Simulation summary

kesterite Cu₂ZnGeSe₄ / hybrid DFT (HSE06) / calculated energy band gap: 1.05 eV; vs experiment: band gap 1.38 eV (powder, diffuse reflectance)
Ca₂Rh₃Sb (R3̄m, #166), (011̄5) slab / DFT (r2SCAN) / E_surf: 1.28 J/m^2